formula, symmetry, method, volume [Å³/atom], experimental value
Ca2Nb2O7, P21, MACE-MPA-0 (machine-learned potential), 13.3, volume = 12.75 Å³/atom (diffraction)
hexagonal Cu-In-Sn compound Cu₆InSn, "P-6m2, No. 187", DFT (r2SCAN), 13.9, -